First-principles data

## ordered Mg$_{0.2}$Cd$_{0.8}$Te [R3m]
HSE06 results
calculated VBM–CBM gap: 1.78 eV

## Mg2Mn(CN2)3 [P63/mcm]
r2SCAN results
calculated VBM–CBM gap: 2.94 eV

## RbHgScF6 [P312]
HSE06 results
calculated VBM–CBM gap: 5.41 eV

## Sb$_2$Se$_2$Te [R-3m], at 6 GPa
rev-vdW-DF2 results
calculated VBM–CBM gap: 0.00 eV

## Cs3Tl2GaO6 [C2/m]
mBJ results
calculated VBM–CBM gap: 2.22 eV

## BiScO4 [Cmmm]
DD-r2SCANH with spin-orbit coupling results
calculated VBM–CBM gap: 2.26 eV

## K2Zn2MnS4 [C2/m]
HSE06 results
calculated VBM–CBM gap: 2.67 eV

## Sr$_2$YBiO$_6$ [C2/m]
DD-PBE0+SOC results
calculated VBM–CBM gap: 4.42 eV

## Cs$_2$YbCl$_4$ [I4/mmm], -0.75% biaxial strain in the (001) plane
r2SCAN50 results
calculated VBM–CBM gap: 6.91 eV

## C14H14O3P2S [P-1]
HSE06 results
calculated VBM–CBM gap: 4.34 eV

## Rb$_3$TaO$_4$ [I-42m]
DD-RSH-CAM with spin-orbit coupling results
calculated VBM–CBM gap: 7.37 eV

## MgPtIn [F-43m]
HISS results
calculated VBM–CBM gap: 0.00 eV

## C$_{13}$H$_{10}$Br$_2$N$_2$O [C2/c]
HSE06 results
calculated VBM–CBM gap: 4.31 eV

## ordered AgSnSi$_{0.5}$Ge$_{0.5}$Se$_4$ [C2]
HSE06 results
calculated VBM–CBM gap: 0.00 eV

## BaZnOS [Cmcm], on the r2SCAN structure
G0W0 from r2SCAN, plus r2SCAN's shift by spin-orbit coupling results
calculated VBM–CBM gap: 3.98 eV
experiment: band gap 3.9 eV (powder, diffuse reflectance)

## KPrTe$_2$ [R-3m]
HSE06 results
remark: 4f levels left out
calculated VBM–CBM gap: 1.87 eV

## Nb$_3$WMo$_2$(001) [Imma], 13.6 Å film
HSE06 results
calculated VBM–CBM gap: 0.00 eV

## γ-MoNi$_3$
HSEsol results
calculated VBM–CBM gap: 0.00 eV

## KAgPtF6 [P312]
PBEsol results
calculated VBM–CBM gap: 2.03 eV

## Na$_2$Ag$_2$ThS$_4$ [C2/m]
rev-vdW-DF2 results
calculated VBM–CBM gap: 1.50 eV

## KRhZnH$_6$ [P312]
r2SCAN results
calculated VBM–CBM gap: 2.26 eV

## RbInO$_2$ [R-3m]
BEEF-vdW results
calculated VBM–CBM gap: 2.03 eV

## AlN [Pa-3]
DD-r2SCANH results
calculated VBM–CBM gap: 4.24 eV
experiment: AlN (phase not stated): band gap 6.2 eV (298 K, second group's measurement, ±0.1 eV, optical absorption)

## Rb$_3$Y(BO$_3$)$_2$ [P-3m1]
HSE06 results
calculated VBM–CBM gap: 4.36 eV

## La$_2$MgTiO$_6$ [C2/m]
HSE06 results
calculated VBM–CBM gap: 4.98 eV

## CaMnP2O7 [P-1]
HSE06 results
calculated VBM–CBM gap: 5.80 eV

## Pb$_4$Zr$_2$Sb$_2$O$_{13}$ [Imm2]
HSE06 results
calculated VBM–CBM gap: 2.52 eV

## SrRh$_2$H$_8$ [Cmmm]
HSE06 results
calculated VBM–CBM gap: 0.00 eV

## KTlI$_2$ [R3m], +4.5% uniaxial strain along [11-20], other dimensions held
r2SCAN results
calculated VBM–CBM gap: 3.27 eV

## MgIn$_2$S$_4$ [P4$_1$22]
HSEsol results
calculated VBM–CBM gap: 2.11 eV

## MgWF$_6$ [R-3]
r2SCAN+U results
calculated VBM–CBM gap: 2.34 eV

## CrPaGe$_2$O$_8$ [I-4m2]
r2SCAN+U results
calculated VBM–CBM gap: 1.76 eV